Simulation summary

FeSbO₄ [Cmmm] | HSE06 | calculated bandgap: 2.40 eV
BiScTe3 [C2/m] | r2SCAN+rVV10 | ρ: 6.42 g cm⁻³ | cohesive energy: 3.66 eV atom⁻¹
SrZnGe [P-6m2] | r²SCAN | dip position in the reflection spectrum: 450 nm | reflectance at the dip: 29 %
Ta-Rh-Cu compound TaRhCu [Imm2] | r²SCAN | 5d orbital population per Ta atom (occupied states): 4.0 | occupied Ta 5d band center relative to the Fermi level: -2.90 eV | 4d orbital population per Rh atom (occupied states): 8.3 | occupied Rh 4d band center relative to the Fermi level: -3.07 eV | 3d orbital population per Cu atom (occupied states): 9.6 | occupied Cu 3d band center relative to the Fermi level: -3.44 eV
copper cobalt chloride (Cu₂CoCl₅) [Cm] | r2SCAN+U+rVV10 | formation energy from the elements: -0.73 eV atom⁻¹
Zr-Ni-Al compound Zr₂NiAl₈ [P4/mmm] | PBEsol+DMFT | maximum long-time d-shell magnetic moment in the paramagnetic phase: 0.030 μ_B | largest instantaneous d-electron local moment: 0.935 μ_B | quasiparticle mass renormalization: 1.013
GeS [R3̄m] | r2SCAN+rVV10 | mean atomic volume: 21.2 Å3/atom [experiment: GeS (Pnma): volume 20.48 Å³/atom (diffraction)]
Sc4AuC2Bi [P-6m2] | r²SCAN | total spin magnetic moment with spin-orbit coupling: 0.71 μB per formula unit
lutetium iron boride (Lu₂FeB₆) [Pbam] | r²SCAN | D(E_F): 0.14 per eV per atom
Hf-Co-Cu compound HfCo₂Cu [P4/mmm] | r²SCAN | average DOS within approximately ±0.2 eV of the Fermi level: 0.408 states/eV per atom | mean magnitude of the group velocity on the Fermi surface: 3.187 10⁵ m/s | spin polarisation of the electronic states near the Fermi level: -86.42 % | largest single-site spin moment (m_max): 0.717 μ_B
Y2IrGe [P21/m] | r²SCAN | electronic density of states N(E_F) with SO coupling: 0.68 per eV per atom
calcium lutetium oxide (CaLu₂O₄) [Pnma], gap: own, wavelength: 589, thickness: 500 | r²SCAN | calculated absorption onset relative to the band gap: 0.64 eV | calculated Kane parameter E_p for the transition across the lowest direct bandgap: 0.00 eV | optical constant n at 589 nm: 2.08 | birefringence at 589 nm: 0.050
cerium iron boride (CeFe₃B₂) [P6/mmm] | PBEsol+SOC | total magnetic moment per atom: 0.09 μB per atom
Pd-Cu-Ag compound Pd₄Cu₇Ag [P1̄] | r²SCAN | Bader volume averaged over Pd sites: 15.6 Å^3 | Bader volume averaged over Cu sites: 11.5 Å^3 | Bader volume averaged over Ag sites: 14.9 Å^3
mercury protactinium chloride (Hg₃PaCl₆) [C2/m] | r2SCAN+rVV10 | mean atomic volume: 31.8 Å3/atom
Fd-3m MgRh2O4(100) on Pm-3m BaSnO3(100) | r2SCAN+rVV10 with HSE06 band edges | valence band offset (film relative to the substrate): 0.508 eV | conduction band offset (film relative to the substrate): 1.04 eV
Ta-Mo-Ni compound TaMoNi₁₄ [P4/mmm] | r²SCAN | saturation magnetic polarisation J_s: 0.26 T | spin polarisation P(E_F): -78 %
calcium cobalt copper germanide (Ca₂CoCu₃Ge₄) [P4̄m2] | r2SCAN + spin-orbit coupling | μ_orb of Co (spins ∥ c): 0.076 μ_B | orbital moment μ_L of Co for spins parallel to the a axis: 0.075 μ_B
titanium vanadium nitride (Ti₂VN₃) [Immm] | PBEsol+DMFT at 600 K with a fixed double counting, paramagnetic | energy gap from paramagnetic DMFT: 0.0 eV | correlation-induced mass enhancement calculated with DMFT: 1.68 | DMFT Sommerfeld coefficient C_el/T per formula unit: 12.6 mJ/(mol K²) | largest instantaneous local magnetic moment along one axis from DMFT: 1.90 μ_B | largest persistent on-site moment along one axis in the paramagnetic DMFT solution: 0.76 μ_B
Zr₂S₃Te [Pm] | optB88-vdW | mean atomic volume: 25.5 Å3/atom
Y4NiGa [P21/m] | r²SCAN | D(E_F): 0.78 per eV per atom
Mg₂MnSbO₆ [P1] | r2SCAN+U | C45: -3.6 GPa | C46: -4.7 GPa | C56: -1.9 GPa
Nb-W compound Nb₆W [C2/m] | GGA-PBEsol | B_0: 197 GPa
Ti₂S₂SeTe [P3m1] | HSE06 | average DOS within approximately ±0.2 eV of the Fermi level: 0.281 states/eV per atom
Zr-Nb-Mn compound ZrNbMn₂ [Fm3̄m] | GGA-PBEsol | minimum optical phonon frequency ω_min at the Γ point (imaginary modes negative): 221.7 cm-1
Mn-Ni-Zn compound MnNi₁₂Zn₃ [P4/mmm] | r²SCAN | 3d orbital population per Mn atom (occupied states): 5.7 | occupied Mn 3d band center relative to the Fermi level: -2.61 eV | 3d orbital population per Ni atom (occupied states): 8.9 | occupied Ni 3d band center relative to the Fermi level: -1.94 eV | 3d orbital population per Zn atom (occupied states): 10 | occupied Zn 3d band center relative to the Fermi level: -7.29 eV
Ca-Y-Pd-In compound CaYPd₄In₂ [P6̄m2] | r²SCAN | D(E_F): 0.50 per eV per atom
Ti2Mn3Si [P63/mmc] | r²SCAN | unscreened plasma energy of the conduction electrons: 2.48 eV | lowest bulk plasmon energy: 19.20 eV | quasi-static Q_LSPR (−ε_1/ε_2) at 633 nm: 0.00 | α_s (opaque sample): 41 % | luminous transmittance T_lum for a 10 nm thin film: 19 % | mean ε2 over 800–2500 nm (interband only, no Drude term): 44
zirconium telluride (ZrTe) [P6̄m2], (101̄0) in-plane biaxial strain of +2.4%, no out-of-plane cell relaxation | HSE06 | minimum optical phonon frequency ω_min at the Γ point (imaginary modes negative): 180.8 cm-1
magnesium zinc sulfide (MgZn₃S₄) [Pm] | r²SCAN | percentage change in lattice constant a for a volume change of 1%: 0.31 | axial strain ε_b (%) at a volume strain of 1%: 0.35 | percent expansion of the c axis for 1% volume expansion: 0.34
strontium iron gallium oxide (Sr₂FeGaO₅) [Cmc2₁] | r2SCAN+U | 3d orbital population per Fe atom (occupied states): 5.7 | occupied Fe 3d band center relative to the valence band maximum: -5.36 eV | 4s orbital population per Ga atom (occupied states): 0.5 | occupied Ga 4s band center relative to the valence band maximum: -5.60 eV | 4p orbital population per Ga atom (occupied states): 0.8 | occupied Ga 4p band center relative to the valence band maximum: -3.54 eV
silver boride (Ag₂B) [P6₃/mmc] | r²SCAN | B_0: 112 GPa